| Formula | Space group | System | Theory | Result | experiment |
|---|---|---|---|---|---|
| SnSi$_5$ | Imm2, No. 44 | ε$_{biax}$ = -3% in the (001) plane | DFT-PBEsol | lowest optical phonon at the zone centre (negative if imaginary) 75.22 cm⁻¹ | - |
| VFeSb | F-43m | no spin | r2SCAN+rVV10 | volume 16 Å³/atom | - |
| Bi$_2$S$_2$IBr | P2$_1$/m, No. 11 | - | HSE06+D3 | formation energy -0.5 eV/atom | - |
| GeO | P4/nmm | sheet, 3 layers | rev-vdW-DF2 | cleavage energy 0.5 J/m2 | - |
| shandite-type Sn$_2$Ni$_3$S$_2$ | R$\bar{3}$m, No. 166 | uniaxial strain ∥ [0001]: +1.2% | LDA+SOC | theoretical band gap 0.0 eV | unstrained Sn2Ni3S2 (R-3m): band gap 0 eV (metallic, no gap) |
| Ba2Pt3 | Cmce | - | r2SCAN+rVV10 | formation energy -0.9 eV/atom | - |
| CdNH$_3$I$_2$ | R3m, No. 160 | - | optB86b-vdW | theoretical excess of a free layer's least direct gap over its band gap 0.00 eV; depth of a free layer's highest filled level below the vacuum's 4.96 eV; step in the vacuum level across a free layer 3.56 eV; theoretical excess of a free layer's band gap over the crystal's -0.75 eV; net moment of a free layer 0 μB per nm² | - |
| TlBi2Cl7 | P-1 | - | HSEsol | theoretical band gap 4.1 eV | - |
| ZnN4H8Cl2 | C2/m | - | r2SCAN+D4 | field gradient Vzz at Cl 5.13 10²¹ V/m²; asymmetry η of the gradient at Cl 0.19; quadrupole resonance frequency of ³⁵Cl 5.10 MHz; quadrupole coupling of ³⁵Cl 10.13 MHz | - |
| NbRuRhAl | P4mm | - | DFT-r2SCAN | volume 15 Å³/atom | - |
| Ta$_3$Ca$_2$Li$_2$O$_{10}$ | I4/mmm, No. 139 | - | DFT-r2SCAN | volume 12 Å³/atom | volume 11.85 Å³/atom (diffraction) |
| hexagonal-diamond Ge | - | initially hexagonal diamond | Tersoff (force field) | volume 23 Å³/atom | Ge (Fd-3m): volume 22.63 Å³/atom (diffraction) |